| crystal | symmetry | system | theory | computed electronic band gap [eV] | lab value |
|---|---|---|---|---|---|
| gallium trichloride | Cmce | - | HSE06 hybrid DFT | 5.35 | - |
| CaV(BO$_3$)$_2$ | P-1 | - | HSE06 hybrid DFT | 2.62 | - |
| BaSrCu$_2$Sb$_2$ | P-3m1 | - | HSE06 hybrid DFT | 0.21 | - |
| KNiIrBr$_6$ | P312 | - | HSE06 hybrid DFT | 3.13 | - |
| SrMg$_4$ | Fmmm | - | optB86b-vdW | 0.00 | - |
| TiW$_{23}$Rh$_{48}$ | Pm | - | r2SCAN meta-GGA | 0.00 | - |
| cubic cesium potassium antimonide | - | - | r2SCAN+rVV10 | 1.71 | band gap = 1.0 eV (cubic, AlCu2Mn type, p-type) |
| hexagonal MnPtGa | P63/mmc | - | HSE06 hybrid DFT | 0.00 | - |
| SrPdCd$_4$ | P-6m2 | constrained to the SrPdAg$_4$ lattice | r2SCAN meta-GGA | 0.00 | - |
| Li6MgPb2 | P-3m1 | - | HSE06 hybrid DFT | 0.00 | - |
| K$_5$LiO$_2$Po | P4/mmm | - | HSE06 hybrid DFT | 1.95 | - |
| cubic ruthenium ditelluride | - | at 2 GPa | HSE06 hybrid DFT | 0.70 | RuTe2 (Pa-3) at ambient pressure: band gap = 0.39 eV (single crystal, optical absorption) |
| MoNi$_7$ | P-6m2 | - | DFT (PBEsol) | 0.00 | - |
| delafossite CuScO2 | R-3m | - | HSE06 hybrid DFT | 3.63 | optical gap = 3.88 eV (3-layer polytype, powder, UV-vis absorption spectra) |
| PtTe | R-3m | biaxially strained by -0.8% in the (0001) plane | r2SCAN+D3(BJ) | 0.00 | unstrained PtTe (R-3m): band gap = 0 eV (a metal, no gap) |
| Ag$_2$HgGeTe$_4$ | I-4 | biaxially strained by +0.75% in the (001) plane | DFT-LDA | 0.00 | - |
| Bi0.429Sb3.571GeTe7 | P-3m1 | random alloy | HSE06 hybrid DFT | 0.60 | - |
| Au$_3$GaBi$_2$ | Imm2 | - | HSE06 hybrid DFT | 0.00 | - |
| Fr$_2$B$_2$S$_5$ | Cmcm | - | HSE06 hybrid DFT | 3.55 | - |
| Au$_2$InScSe$_3$S | P1 | - | HSE06 hybrid DFT | 1.74 | - |
| Na$_2$In$_2$TeS$_6$ | C2/m | - | HSE06 hybrid DFT | 2.16 | - |
| BaSrLuBiO$_6$ | Pc | - | HSE06 hybrid DFT | 3.62 | - |
| TaCo2Ga | Fm-3m | - | PBEsol+DMFT | 0.00 | - |
| PbBiAlTiO6 | P42/m | - | DFT (PBEsol) | 2.35 | - |